Calculated properties

We ran r2SCAN+rVV10 on a Si (111) [Fd-3m]/YPO4 (100) [I41/amd] junction and found that its minimum atom–atom distance between film and substrate is 1.83 Å.
We ran r2SCAN+U on V3KCs2F12 (space group P-1, triclinic) and found that its elastic constant C24 is -3.5 GPa, its elastic constant C25 is -2.6 GPa, its elastic constant C26 is 11.3 GPa, its elastic constant C34 is -9.2 GPa, its elastic constant C35 is 12.2 GPa and its elastic constant C36 is 0.3 GPa.
When a Te interstitial (Te_i) in BeZn3Te4 (space group P-43m, cubic) is calculated with r2SCAN+rVV10 with HSE06 band edges, the number of unpaired electrons per defect of charge +1 is 1, the number of unpaired electrons per defect of charge 0 is 0.00 and the number of unpaired electrons per defect of charge -2 is 0.00.
We ran optB88-vdW on AlTaN (space group P4/nmm, tetragonal) and found that its electronic density of states near the Fermi level (within about 0.2 eV) is 0.379 states/eV per atom.
We ran r²SCAN on hexagonal Laves phase Os2Sc and found that its average Bader volume of Sc is 10.3 Å^3 and its average Bader volume of Os is 19.6 Å^3.
We ran r2SCAN+rVV10 on Bi3Pd4Ba2As (space group P-4m2, tetragonal) and found that its product of resistivity and electron mean free path along the least favourable axis is 103 ×10⁻¹⁶ Ω m².
When an Y–N defect pair (YAl–NO) in corundum (Al2O3) is calculated with HSE06 (remark: the host may rearrange around N_O–Y_Al(+3)), the binding energy of the complex (positive if bound) for (N_O–Y_Al)³⁺ from N_O³⁺ + Y_Al⁰ is 0.78 eV.
We ran r2SCAN+U on CsTiP2O7 (space group P21/c) (remark: without LO-TO splitting) and found that its highest phonon wavenumber at q = 0 (without LO–TO splitting) is 1229 cm^-1.
We ran r2SCAN+rVV10 on ordered Mg0.25Cd0.75Te (space group Amm2, orthorhombic) and found that its frequency of the highest phonon mode is 268 cm^-1, its maximum ω_LO(Γ) is 267 cm^-1, its centroid of the phonon DOS is 116 cm^-1, its first-moment Debye temperature is 222 K, its maximum phonon gap is 78 cm^-1 and its ZPE is 21.6 meV/atom.
When TiPtS3Se (space group P3m1) is calculated with rVV10, the softest optical mode frequency at q = 0 (negative if unstable) is 34.59 cm^-1.
When a N substitutional on Se (NSe) in In2TeSe2 (space group I41md, tetragonal) is calculated with r2SCAN+rVV10 with HSE06 band edges, the emission FWHM at 300 K for electron capture in charge state 0 is 0.42 eV.
When holes in ZnCu2SiSeS3 (space group Cm, monoclinic) is calculated with r2SCAN with spin–orbit coupling, the thermoelectric power at 600 K and a carrier density of 1e+18 cm⁻³ is 709 μV K⁻¹, the thermoelectric power at 600 K and a carrier density of 1e+19 cm⁻³ is 512 μV K⁻¹, the thermoelectric power at 600 K and a carrier density of 1e+20 cm⁻³ is 320 μV K⁻¹ and the thermoelectric power at 600 K and a carrier density of 1e+21 cm⁻³ is 160 μV K⁻¹.
We ran r²SCAN on Cu2AgPd3 (space group P-3m1, trigonal) and found that its volume per atom is 14.2 Å^3/atom.
We ran r2SCAN+U on TiCrF6 (space group P-1, triclinic) and found that its elastic constant C24 is -27.8 GPa, its elastic constant C25 is -3.8 GPa, its elastic constant C26 is 4.0 GPa, its elastic constant C34 is 2.0 GPa, its elastic constant C35 is 3.2 GPa and its elastic constant C36 is 2.6 GPa.
In experiments on Li2O2 (P63/mmc), the optical gap is 3.0 eV (powder, 295 K, UV/Vis diffuse reflectance) and the density is 2.31 g/cm³ (hexagonal, 298 K). We ran r2SCANh on hexagonal Li2O2 (space group P63/mmc, hexagonal) and found that its calculated E_g (direct) is 4.08 eV, its mass per unit volume is 2.41 g/cm³ and its decomposition energy (negative if stable) is -22 meV/atom.
When RhLa4Te2Se (space group P2/m, monoclinic) is calculated with r2SCAN+rVV10, the volume per atom is 30.8 Å^3/atom.